Computed values

r²SCAN gives intermetallic VCrFe₁₄ [Cmmm] an energy above the ground-state hull of 30 meV atom⁻¹, a cohesion energy of 4.60 eV per atom, a DOS at E_F of 0.45 per eV per atom, an unenhanced Sommerfeld coefficient γ of 16.8 mJ/(mol K²) and a D_calc of 7.78 g/cm³. r²SCAN gives TiCrIr6 [P-6m2] an energy above the ground-state hull of 37 meV atom⁻¹, a cohesion energy of 6.84 eV per atom, a DOS at E_F of 0.57 per eV per atom, an unenhanced Sommerfeld coefficient γ of 10.72 mJ/(mol K²), a D_calc of 18.58 g/cm³ and an E_form (SOC) of -0.477 eV per atom. r²SCAN predicts that Fe3CoAl4 [P4/mmm] has an energy above the ground-state hull of 15 meV atom⁻¹, a cohesion energy of 4.44 eV per atom, a DOS at E_F of 0.23 per eV per atom, an unenhanced Sommerfeld coefficient γ of 4.32 mJ/(mol K²) and a D_calc of 5.66 g/cm³. r²SCAN gives Ca₄AsNSe [I4mm] a phonon entropy at 50 K of 24.5 J/(mol K), a phonon entropy at 100 K of 78.4 J/(mol K), a phonon entropy at 200 K of 165.9 J/(mol K), a phonon entropy at 298 K of 226.8 J/(mol K), a phonon entropy at 600 K of 343.0 J/(mol K) and a phonon entropy at 1000 K of 430.5 J/(mol K). r²SCAN predicts that intermetallic Sc₃RuIn₃Sn₂ [P6̄2m] has an energy above the ground-state hull of 43 meV atom⁻¹, a cohesion energy of 4.07 eV per atom, a DOS at E_F of 0.24 per eV per atom, an unenhanced Sommerfeld coefficient γ of 5.13 mJ/(mol K²), a D_calc of 6.80 g/cm³ and an E_form (SOC) of -0.510 eV per atom. PBEsol+DMFT predicts that Ni₄InSb (nickel indium antimonide) [Cmcm] has a linear specific heat coefficient γ of 12.210 mJ/(mol K²). r²SCAN gives intermetallic Cu₂AgGa₂ [Cmmm] an energy above the ground-state hull of 96 meV atom⁻¹, a cohesion energy of 3.26 eV per atom, a DOS at E_F of 0.25 per eV per atom, an unenhanced Sommerfeld coefficient γ of 2.95 mJ/(mol K²) and a D_calc of 8.18 g/cm³. r²SCAN gives Be₄CdS₅ (beryllium cadmium sulfide) [I4̄m2] a softest optical mode frequency at q = 0 (negative if unstable) of 65.81 cm^-1, a mean coefficient of linear thermal expansion at T = 300 K of 5.642 ppm/°C, an overall Grueneisen parameter (T = 300 K) of 0.756, a constant-pressure heat capacity (Cp) at 300 K of 195.3 J/(mol K) and an entropy S at T = 298.15 K of 199.9 J/(mol K). r2SCAN+rVV10 predicts that amorphous aluminum silicon barium oxide (Al₀.₇₂Si₀.₂₂Ba₀.₀₆O₁.₅₈) (remark: a learned potential made the glass) has a S_vib(300 K) of 1.72 k_B per atom and a phonon zero-point energy of 92.4 meV atom⁻¹. r2SCAN+rVV10, harmonic predicts that Rb₂PtTe₂ (rubidium platinum telluride) [Immm] has an upper-to-lower edge frequency ratio of the lowest phonon band gap (r2SCAN, 1 if no gap) of 1, a zero-point energy E_ZP from r2SCAN phonons of 17.4 meV atom⁻¹ and a vibrational contribution to the entropy at 298 K using the r²SCAN functional of 241.0 J/(mol K). r²SCAN predicts that InAl₂N₃ (indium aluminum nitride) [Cmc2₁] has a softest optical mode frequency at q = 0 (negative if unstable) of 132.5 cm^-1, a mean coefficient of linear thermal expansion at T = 300 K of 3.324 ppm/°C, an overall Grueneisen parameter (T = 300 K) of 0.810, a constant-pressure heat capacity (Cp) at 300 K of 98.88 J/(mol K) and an entropy S at T = 298.15 K of 81.48 J/(mol K). r²SCAN gives intermetallic Sr₂RhPd₃Ga₄ [P4̄m2] an energy above the ground-state hull of 17 meV atom⁻¹, a cohesion energy of 4.02 eV per atom, a DOS at E_F of 0.40 per eV per atom, an unenhanced Sommerfeld coefficient γ of 9.5 mJ/(mol K²) and a D_calc of 7.43 g/cm³. r²SCAN predicts that Nb5VW4 [P4/mmm] has an energy above the ground-state hull of 46 meV atom⁻¹, a cohesion energy of 6.88 eV per atom, a DOS at E_F of 0.79 per eV per atom, an unenhanced Sommerfeld coefficient γ of 18.5 mJ/(mol K²), a D_calc of 12.42 g/cm³ and an E_form (SOC) of -0.004 eV per atom. PBEsol+DMFT predicts that the (0001) surface of TaCo2Ni [R-3m] (18.5 Å film) has a linear specific heat coefficient γ of 19.464 mJ/(mol K²). r²SCAN predicts that Ni4B3 [Pnma] has a phonon entropy at 50 K of 4.9 J/(mol K), a phonon entropy at 100 K of 26.6 J/(mol K), a phonon entropy at 200 K of 82.6 J/(mol K), a phonon entropy at 298 K of 130.9 J/(mol K), a phonon entropy at 600 K of 236.6 J/(mol K) and a phonon entropy at 1000 K of 321.3 J/(mol K). In experiments on it, the standard entropy is 110.1 J/(mol K) (orthorhombic, 298 K). r²SCAN predicts that intermetallic Ca₃Pd₂Ag₇ [R3̄m] has an energy above the ground-state hull of 53 meV atom⁻¹, a cohesion energy of 3.17 eV per atom, a DOS at E_F of 0.42 per eV per atom, an unenhanced Sommerfeld coefficient γ of 11.9 mJ/(mol K²) and a D_calc of 7.33 g/cm³. r²SCAN predicts that intermetallic ScPd₄Au [Cmmm] has an energy above the ground-state hull of 17 meV atom⁻¹, a cohesion energy of 4.59 eV per atom, a DOS at E_F of 0.29 per eV per atom, an unenhanced Sommerfeld coefficient γ of 4.14 mJ/(mol K²), a D_calc of 11.64 g/cm³ and an E_form (SOC) of -0.624 eV per atom. r2SCAN+rVV10 gives Eu5Bi3 [P63/mcm] an energy above the ground-state hull of 10 meV atom⁻¹, a cohesion energy of 3.52 eV per atom, a DOS at E_F of 0.28 per eV per atom, an unenhanced Sommerfeld coefficient γ of 5.28 mJ/(mol K²), a D_calc of 8.34 g/cm³ and an E_form (SOC) of -1.053 eV per atom. r²SCAN predicts that Ni₅ZnS (nickel zinc sulfide) [P4/mmm] has an energy above the ground-state hull of 59 meV atom⁻¹, a cohesion energy of 4.18 eV per atom, a DOS at E_F of 0.26 per eV per atom, an unenhanced Sommerfeld coefficient γ of 4.20 mJ/(mol K²) and a D_calc of 8.26 g/cm³. PBEsol+DMFT gives Zr2VC3 [Immm] (on the lattice of Zr2TiC3) a linear specific heat coefficient γ of 6.540 mJ/(mol K²). r2SCAN+rVV10 predicts that Y4As3Te [Pmmm] has an energy above the ground-state hull of 31 meV atom⁻¹, a cohesion energy of 5.42 eV per atom, a DOS at E_F of 0.23 per eV per atom, an unenhanced Sommerfeld coefficient γ of 4.40 mJ/(mol K²), a D_calc of 5.76 g/cm³ and an E_form (SOC) of -1.790 eV per atom. PBEsol+DMFT gives intermetallic NbRhCo₃Ni [R3m] a linear specific heat coefficient γ of 69.48 mJ/(mol K²). r²SCAN gives intermetallic Sr₂Mg₂Cu [C2/c] an energy above the ground-state hull of 102 meV atom⁻¹, a cohesion energy of 2.18 eV per atom, a DOS at E_F of 0.69 per eV per atom, an unenhanced Sommerfeld coefficient γ of 8.15 mJ/(mol K²) and a D_calc of 3.13 g/cm³. r²SCAN gives LaPtAs (lanthanum platinum arsenide) [I4₁md] an energy above the ground-state hull of 26 meV atom⁻¹, a cohesion energy of 5.61 eV per atom, a DOS at E_F of 0.41 per eV per atom, an unenhanced Sommerfeld coefficient γ of 2.94 mJ/(mol K²), a D_calc of 9.95 g/cm³ and an E_form (SOC) of -1.429 eV per atom. r²SCAN predicts that Sr2Ga2SiO7 [P21] has an isochoric heat capacity C_V at T = 50 K of 42 J/(mol K), an isochoric heat capacity C_V at T = 100 K of 103 J/(mol K), an isochoric heat capacity C_V at T = 200 K of 179 J/(mol K), an isochoric heat capacity C_V at T = 298 K of 221 J/(mol K), an isochoric heat capacity C_V at T = 600 K of 272 J/(mol K) and an isochoric heat capacity C_V at T = 1000 K of 288 J/(mol K). r²SCAN gives Pd₉PtSb₂ (palladium platinum antimonide) [P4/mmm] an energy above the ground-state hull of 37 meV atom⁻¹, a cohesion energy of 4.24 eV per atom, a DOS at E_F of 0.59 per eV per atom, an unenhanced Sommerfeld coefficient γ of 16.7 mJ/(mol K²), a D_calc of 12.23 g/cm³ and an E_form (SOC) of -0.267 eV per atom. r²SCAN gives NaNpO2(CO3) [Pmn21] an isochoric heat capacity C_V at T = 50 K of 36.0 J/(mol K), an isochoric heat capacity C_V at T = 100 K of 76.8 J/(mol K), an isochoric heat capacity C_V at T = 200 K of 117.6 J/(mol K), an isochoric heat capacity C_V at T = 298 K of 140.0 J/(mol K), an isochoric heat capacity C_V at T = 600 K of 172.8 J/(mol K) and an isochoric heat capacity C_V at T = 1000 K of 188.0 J/(mol K). r2SCAN+rVV10 predicts that amorphous silicon phosphorus strontium oxide (Si₀.₆₉P₀.₂₁Sr₀.₁O₂.₀₀₅) (remark: a learned potential made the glass; the cells have voids) has a S_vib(300 K) of 1.85 k_B per atom and a phonon zero-point energy of 102 meV atom⁻¹. PBEsol+DMFT predicts that BiPd₂SbAs₂ [P2₁] has a linear specific heat coefficient γ of 4.824 mJ/(mol K²). r2SCAN+rVV10 predicts that Pa₂Se₄Br [Ima2] has an energy above the ground-state hull of 35 meV atom⁻¹, a cohesion energy of 5.26 eV per atom, a DOS at E_F of 0.25 per eV per atom, an unenhanced Sommerfeld coefficient γ of 4.13 mJ/(mol K²), a D_calc of 7.15 g/cm³ and an E_form (SOC) of -1.555 eV per atom. r²SCAN predicts that filled skutterudite LaOs4P12 [Im-3] has an energy above the ground-state hull of 0.0 meV atom⁻¹, a cohesion energy of 5.24 eV per atom, a DOS at E_F of 0.30 per eV per atom, an unenhanced Sommerfeld coefficient γ of 11.9 mJ/(mol K²), a D_calc of 7.91 g/cm³ and an E_form (SOC) of -0.701 eV per atom. Experiment gives it a Sommerfeld coefficient of 20.1 mJ/(mol K²) (at low temperatures, from the heat capacity, on a polycrystal). r2SCAN, harmonic predicts that Nb₂ReB₂ (niobium rhenium boride) [P4/mbm] has an upper-to-lower edge frequency ratio of the lowest phonon band gap (r2SCAN, 1 if no gap) of 1.76, a zero-point energy E_ZP from r2SCAN phonons of 62.8 meV atom⁻¹ and a vibrational contribution to the entropy at 298 K using the r²SCAN functional of 98.5 J/(mol K).